orthorhombic La₃Pd₂Pt (Cmmm, #65) was studied in DFT (r2SCAN), where its theoretical band gap with spin-orbit coupling equals 0.00 eV.

rhombohedral LaTa₂Fe₉ (R3̄m, #166) was studied in DFT (r2SCAN), where its theoretical band gap with spin-orbit coupling equals 0.00 eV.

Zr2TaPd (P4/mmm) was studied in DFT (r2SCAN), where its theoretical band gap with spin-orbit coupling equals 0.00 eV.

tetragonal Ba₂Cu₃O₄I₂ (I4/mmm, #139) was studied in DFT (r2SCAN), where its theoretical band gap with spin-orbit coupling equals 0.00 eV.

A randomly mixed alloy of GeSe₀.₅S₀.₅ (Pnma, #62) was studied in hybrid DFT (HSE06), where its theoretical band gap with spin-orbit coupling equals 1.50 eV and its theoretical gap bowing equals 0.05 eV. When undoped GeS0.5Se0.5 (alloy, Pnma) is measured, the band gap is 1.38 eV (polarised absorption and photoreflectance).

Within r2SCAN+rVV10, tetragonal Ca₂AgSb (P4/mmm, #123) is found to have a theoretical band gap with spin-orbit coupling of 0.00 eV.

Within DFT (r2SCAN), rhombohedral Sr₂ZnSbO₆ (R3̄, #148) is found to have a theoretical band gap with spin-orbit coupling of 0.00 eV.

Within DFT (r2SCAN), tetragonal HfZrPd (I4mm, #107) is found to have a theoretical band gap with spin-orbit coupling of 0.00 eV.